Compound  Symmetry  Case  Method  Remark  Result  measured
Cs3Na2YF9  P-3m1  -  DFT (r2SCAN)  -  energy above hull (E_hull) 38 meV/atom; crystal binding energy relative to isolated atoms 4.25 eV atom⁻¹; Fermi-level density of states 0.37 per eV per atom; band value of the electronic specific heat coefficient 13.1 mJ/(mol K²); calculated density 4.25 g/cm3  -
HfCuIn  Cmcm  -  DFT (r2SCAN)  -  energy above hull (E_hull) 58 meV/atom; crystal binding energy relative to isolated atoms 4.42 eV atom⁻¹; Fermi-level density of states 0.42 per eV per atom; band value of the electronic specific heat coefficient 3.00 mJ/(mol K²); calculated density 11.06 g/cm3; formation energy E_f calculated with spin–orbit coupling (SOC) -0.200 eV atom⁻¹  -
NiRuRhIr  R3m  -  DFT (r2SCAN)  -  energy above hull (E_hull) 68 meV/atom; crystal binding energy relative to isolated atoms 5.84 eV atom⁻¹; Fermi-level density of states 1.20 per eV per atom; band value of the electronic specific heat coefficient 11.28 mJ/(mol K²); calculated density 14.33 g/cm3; formation energy E_f calculated with spin–orbit coupling (SOC) 0.033 eV atom⁻¹  -
TiV  Imma  -  PBEsol+DMFT  -  electronic specific heat coefficient 10.552 mJ/(mol K²)  Ti0.5V0.5 (alloy, bcc, Im-3m): Sommerfeld coefficient 10.5 mJ/(mol K²)
WMn2Si  Fm-3m  (110) surface, 6.1 Å film  PBEsol+DMFT  -  electronic specific heat coefficient 25.188 mJ/(mol K²)  -
ScNi5  Cmmm  -  DFT (r2SCAN)  -  energy above hull (E_hull) 71 meV/atom; crystal binding energy relative to isolated atoms 4.75 eV atom⁻¹; Fermi-level density of states 0.71 per eV per atom; band value of the electronic specific heat coefficient 10.08 mJ/(mol K²); calculated density 7.93 g/cm3  -
Ti2VMo3  Cmmm  -  DFT (r2SCAN)  -  energy above hull (E_hull) 83 meV/atom; crystal binding energy relative to isolated atoms 5.20 eV atom⁻¹; Fermi-level density of states 1.45 per eV per atom; band value of the electronic specific heat coefficient 20.58 mJ/(mol K²); calculated density 7.90 g/cm3  -
Ba2Zn3Al4Ge  P-4m2  -  DFT (r2SCAN)  -  energy above hull (E_hull) 49 meV/atom; crystal binding energy relative to isolated atoms 2.97 eV atom⁻¹; Fermi-level density of states 0.32 per eV per atom; band value of the electronic specific heat coefficient 7.4 mJ/(mol K²); calculated density 4.83 g/cm3  -
CrB-type SrGe  Cmcm  -  DFT (r2SCAN)  -  energy above hull (E_hull) 0.0 meV/atom; crystal binding energy relative to isolated atoms 3.56 eV atom⁻¹; Fermi-level density of states 0.26 per eV per atom; band value of the electronic specific heat coefficient 1.24 mJ/(mol K²); calculated density 4.62 g/cm3  -
Ta2NiIrP2  Pmn21  2 + 2 superlattice  PBEsol+DMFT  -  electronic specific heat coefficient 6.540 mJ/(mol K²)  -
ScNiPtAl  F-43m  -  DFT (r2SCAN)  -  energy above hull (E_hull) 67 meV/atom; crystal binding energy relative to isolated atoms 5.42 eV atom⁻¹; Fermi-level density of states 0.34 per eV per atom; band value of the electronic specific heat coefficient 3.24 mJ/(mol K²); calculated density 9.10 g/cm3; formation energy E_f calculated with spin–orbit coupling (SOC) -0.922 eV atom⁻¹  -
Ba3CaRu2O9  P-3m1  -  DFT (r2SCAN)  -  mean atomic volume V_at (T = 300 K) 14.16 A^3/atom; density at room temperature 6.24 g/cm3; static-lattice bulk modulus 132 GPa; B(0 K) 128 GPa; B(300 K) 124 GPa; isobaric heat capacity at room temperature 310 J/(mol K)  Ba3CaRu2O9 (P63/mmc): volume 14.60 Å³/atom (diffraction)
Y11Co4Al9  Cmmm  -  DFT (r2SCAN)  -  energy above hull (E_hull) 23 meV/atom; crystal binding energy relative to isolated atoms 4.40 eV atom⁻¹; Fermi-level density of states 0.50 per eV per atom; band value of the electronic specific heat coefficient 28.6 mJ/(mol K²); calculated density 4.65 g/cm3  -
GaAl2N3  Imm2  -  PET-OMAD-S (machine-learned potential)  -  lowest optical phonon frequency at Γ (imaginary shown as negative) 205.7 cm-1; mean linear thermal expansivity at room temperature 3.437 10⁻⁶/K; macroscopic Grüneisen parameter at room temperature 0.785; heat capacity at constant pressure (300 K) 97.74 J/(mol K); standard entropy at 298.15 K 76.20 J/(mol K)  -
Co3ZnAl2  P4/mmm  -  DFT (r2SCAN)  -  energy above hull (E_hull) 55 meV/atom; crystal binding energy relative to isolated atoms 4.13 eV atom⁻¹; Fermi-level density of states 0.32 per eV per atom; band value of the electronic specific heat coefficient 4.56 mJ/(mol K²); calculated density 7.19 g/cm3  -
Hf5Rh4Pd  P4/mmm  -  DFT (r2SCAN)  -  energy above hull (E_hull) 68 meV/atom; crystal binding energy relative to isolated atoms 6.59 eV atom⁻¹; Fermi-level density of states 0.71 per eV per atom; band value of the electronic specific heat coefficient 16.6 mJ/(mol K²); calculated density 13.45 g/cm3; formation energy E_f calculated with spin–orbit coupling (SOC) -0.831 eV atom⁻¹  -
Y8Ni4AlGa3  I4/mmm  -  PBEsol+DMFT  -  electronic specific heat coefficient 27.55 mJ/(mol K²)  -
EuRh2P2  I4/mmm  -  DFT (r2SCAN)  -  energy above hull (E_hull) 70 meV/atom; crystal binding energy relative to isolated atoms 5.06 eV atom⁻¹; Fermi-level density of states 0.78 per eV per atom; band value of the electronic specific heat coefficient 9.20 mJ/(mol K²); calculated density 8.73 g/cm3  -
YCu6Al5  Fddd  -  DFT (r2SCAN)  -  energy above hull (E_hull) 0.0 meV/atom; crystal binding energy relative to isolated atoms 4.20 eV atom⁻¹; Fermi-level density of states 0.18 per eV per atom; band value of the electronic specific heat coefficient 5.2 mJ/(mol K²); calculated density 5.88 g/cm3  -
Pd20Sb7(s)  -  -  DFT (r2SCAN)  -  ΔV/V on formation from the elements -13.8 %; formation energy -1169 kJ/mol; energy relative to the lowest-energy decomposition products -30 kJ/mol  -
Ti5Ge4  P41212  -  DFT (r2SCAN)  -  energy above hull (E_hull) 0.0 meV/atom; crystal binding energy relative to isolated atoms 5.06 eV atom⁻¹; Fermi-level density of states 0.66 per eV per atom; band value of the electronic specific heat coefficient 13.95 mJ/(mol K²); calculated density 6.11 g/cm3  -
AgAu3Zn4  R-3m  -  DFT (r2SCAN)  -  energy above hull (E_hull) 4 meV/atom; crystal binding energy relative to isolated atoms 2.57 eV atom⁻¹; Fermi-level density of states 0.24 per eV per atom; band value of the electronic specific heat coefficient 4.48 mJ/(mol K²); calculated density 12.78 g/cm3; formation energy E_f calculated with spin–orbit coupling (SOC) -0.199 eV atom⁻¹  -
HfVSeTe3  Pm  on the lattice of HfNbSeTe3  PBEsol+DMFT  -  electronic specific heat coefficient 38.970 mJ/(mol K²)  -
L21 TiPd2Al  -  -  PBEsol+DMFT  -  electronic specific heat coefficient 9.344 mJ/(mol K²)  -
CrRhO4  I41md  -  r²SCAN+U  -  energy above hull (E_hull) 1 meV/atom; Fermi-level density of states 0.15 per eV per atom; band value of the electronic specific heat coefficient 2.16 mJ/(mol K²); calculated density 6.07 g/cm3  -
Ta2AuZn  Cmm2  -  DFT (r2SCAN)  -  energy above hull (E_hull) 79 meV/atom; crystal binding energy relative to isolated atoms 5.29 eV atom⁻¹; Fermi-level density of states 0.59 per eV per atom; band value of the electronic specific heat coefficient 5.56 mJ/(mol K²); calculated density 15.45 g/cm3; formation energy E_f calculated with spin–orbit coupling (SOC) -0.102 eV atom⁻¹  -
La3Mg3PtAu2  P-62m  -  DFT (r2SCAN)  -  energy above hull (E_hull) 15 meV/atom; crystal binding energy relative to isolated atoms 4.05 eV atom⁻¹; Fermi-level density of states 0.82 per eV per atom; band value of the electronic specific heat coefficient 17.37 mJ/(mol K²); calculated density 8.01 g/cm3; formation energy E_f calculated with spin–orbit coupling (SOC) -0.789 eV atom⁻¹  -
Y3BiSe2  P-3m1  -  a learned potential, harmonic, on a structure that the potential relaxed and DFT didn't  -  ω_upper/ω_lower of the lowest phonon gap (MLIP, 1 if none) 1.15; zero-point energy from a machine-learned potential 24.2 meV/atom; vibrational entropy at 298 K by a learned potential 236.4 J/(mol K)  -
LiSrSb  Pnma  -  r²SCAN+rVV10  -  heat capacity at constant volume (50 K) 27.9 J/(mol K); heat capacity at constant volume (100 K) 48.9 J/(mol K); heat capacity at constant volume (200 K) 64.8 J/(mol K); heat capacity at constant volume (298 K) 69.9 J/(mol K); heat capacity at constant volume (600 K) 73.5 J/(mol K); heat capacity at constant volume (1000 K) 74.4 J/(mol K)  -
TiAl3C3  P63/mmc  -  DFT (r2SCAN)  -  energy above hull (E_hull) 58 meV/atom; crystal binding energy relative to isolated atoms 5.84 eV atom⁻¹; Fermi-level density of states 0.20 per eV per atom; band value of the electronic specific heat coefficient 3.36 mJ/(mol K²); calculated density 3.58 g/cm3  -
MgAg2Zn10  Fmmm  -  DFT (r2SCAN)  -  energy above hull (E_hull) 71 meV/atom; crystal binding energy relative to isolated atoms 1.70 eV atom⁻¹; Fermi-level density of states 0.25 per eV per atom; band value of the electronic specific heat coefficient 7.8 mJ/(mol K²); calculated density 7.23 g/cm3  -
Zr65N35 glass  -  -  DFT (r2SCAN)  a learned potential made the glass; some cells are partly ordered  DOS(E_F) 0.55 per eV per atom; bare Sommerfeld coefficient 1.6 ×10⁻⁴ k_B/K per atom  -